Task: estimate the GGA-PBEsol result for half-Heusler lithium zinc arsenide (space group F$\bar{4}$3m) (remark: without LO-TO splitting).
Answer: top optical phonon 333 cm⁻¹

Task: estimate the r²SCAN result for Ba2SrCa (space group P2/m).
Answer: net moment 0.00 μB per atom

Q: What does SevenNet-l3i5+D3(BJ) (machine-learned potential) give for rutile GeO2 (space group P42/mnm) (+3% shear strain between [001] and [110]) (remark: without LO-TO splitting)?
A: The top optical phonon is 814 cm⁻¹.
As measured, unstrained GeO2 (rutile-type, P42/mnm) has a highest zone-centre phonon of 873 cm⁻¹ (300 K, micro-Raman spectroscopy).

Q: What does r²SCAN give for YHfNi (space group P4/nmm)?
A: The mean Bader basin volume (Y) is 18.9 Å³, the mean Bader basin volume (Hf) is 17.5 Å³ and the mean Bader basin volume (Ni) is 28.0 Å³.

Task: estimate the HSE06 + spin-orbit coupling result for conduction-band electrons in Au$_{3}$NbTe$_{2}$Se$_{2}$ (space group Cmm2).
Answer: Seebeck coefficient at 600 K (doping 1e+18 per cm³) -710 μV/K, Seebeck coefficient at 600 K (doping 1e+19 per cm³) -512 μV/K, Seebeck coefficient at 600 K (doping 1e+20 per cm³) -319 μV/K and Seebeck coefficient at 600 K (doping 1e+21 per cm³) -146 μV/K

Task: estimate the PET-MAD-S 1.6 (machine-learned potential) result for CdCu2GeSSe3 (space group Cm) (under 4 GPa).
Answer: lowest optical phonon at the zone centre (negative if imaginary) 37.68 cm⁻¹

Task: estimate the PET-MAD-S 1.6 (machine-learned potential) result for RuGe$_{2}$ (space group I4/mcm).
Answer: energy of formation -0.09 eV per atom

Task: estimate the HSE result for interstitial H next to interstitial O in zinc-blende SiGe (space group F-43m) (an ordered alloy).
Answer: metastable transition level above valence band (+1/0) 0.88 eV, metastable transition level below conduction band (+1/0) 0.21 eV, metastable transition level above valence band (0/-1) 0.46 eV and metastable transition level below conduction band (0/-1) 0.63 eV